Computed values

Experimentally, unstrained BeO (P63mc) has a thermal conductivity of 2.5 W/(cm K) (approximate). Experimentally, unstrained BeO (bromellite, P63mc) has a thermal conductivity of 370 W/(m K) (in the basal plane). Experimentally, unstrained BeO (wurtzite, P63mc) has a thermal conductivity of 250 W/(m K) (ceramic). We ran DFT-PBEsol on α-beryllium oxide (sheared by +5.4% between the [11-20] and [0001] axes) and found that its lowest optical phonon at the zone centre (negative if imaginary) is 321.3 cm⁻¹, its mean lattice thermal conductivity at 300 K is 337.2 W/(m K), its lattice thermal conductivity across the c axis at 300 K is 340.1 W/(m K), its lattice thermal conductivity along the c axis at 300 K is 331.6 W/(m K) and its mean lattice thermal conductivity at 300 K with a single isotope of each element is 344.0 W/(m K).
We ran DFT (r2SCAN) on the CuOsO₃ (11-20) surface (space group No. 167) and found that its surface energy is 1.04 J/m².
We ran r2SCAN+rVV10 on PaOBr₂ (space group No. 160) and found that its states at Fermi level with spin-orbit coupling is 0.11 per eV per atom.
Experiment gives La3Te4 (I-43d) a volume of 31.79 Å³/atom (diffraction). We ran r2SCAN+rVV10 on Th3P4-type La₃Te₄ and found that its volume is 32.2 Å³ per atom.